With DFT (r2SCAN), we obtain for TiCo5Ga2 in I4/mmm, tetragonal a volume of 12.0 Å³/atom.
With DFT (r2SCAN), we obtain for CsBiF6 in R-3 a volume of 18.7 Å³/atom. Experiment gives CsBiF6 (R-3) a volume of 18.78 Å³/atom (diffraction).